HSE predicts that γ-BaAlF5 in P21 has a calculated smallest direct gap of 9.94 eV and a calculated fundamental gap including spin–orbit effects of 9.94 eV.
HSE predicts that Y4N2Te3 in Pnma has a calculated smallest direct gap of 1.96 eV and a calculated fundamental gap including spin–orbit effects of 1.80 eV.
HSE predicts that Cs3Rb(TeO3)2 in P-3m1 has a calculated smallest direct gap of 4.81 eV, a calculated fundamental gap including spin–orbit effects of 4.65 eV and a calculated lowest direct energy gap with spin–orbit effects of 4.79 eV.
vdW-DF3-opt2 gives Bi2OSe2 in P4/nmm a calculated smallest direct gap of 0.80 eV.
r2SCAN+U gives K4SrPu3O12 in R-3 a calculated smallest direct gap of 1.19 eV and a calculated fundamental gap including spin–orbit effects of 1.07 eV.
r2SCAN+rVV10 gives Gd2Sc2BI5 in C2/m a calculated smallest direct gap of 0.28 eV and a calculated fundamental gap including spin–orbit effects of 0.18 eV.
HSE06+D3 predicts that B1 calcium monoselenide has a calculated smallest direct gap of 3.95 eV, a calculated fundamental gap including spin–orbit effects of 2.71 eV, a crystallographic density Dx of 3.98 g/cm³ and a ΔE vs. competing phases of -397 meV atom⁻¹. As measured, it has a smallest direct gap of 4.9 eV (NaCl structure, 2 K, at X), a band gap of 3.85 eV and a density of 3.77 g/cm³ (B1).
r2SCAN+U predicts that Cu2NiSiO5 in C2/m has a calculated smallest direct gap of 1.19 eV.
HSE gives SrAlSiN3 in P2_1 a calculated smallest direct gap of 4.76 eV.
HSE gives BaCaTiF7 in P2_1/c a calculated smallest direct gap of 3.45 eV.
HSE gives CaIn2S4 in Imma a calculated smallest direct gap of 1.38 eV and a calculated fundamental gap including spin–orbit effects of 1.38 eV. Measurements on CaIn2S4 (Fd-3m) find a band gap of 1.98 eV and an optical gap of 2.03 eV (powder, direct, hydrothermal microspheres, UV-Vis DRS Tauc plot).
HSE gives C7H5Br2NO in P2_12_12_1 a calculated smallest direct gap of 4.92 eV and a calculated fundamental gap including spin–orbit effects of 4.91 eV.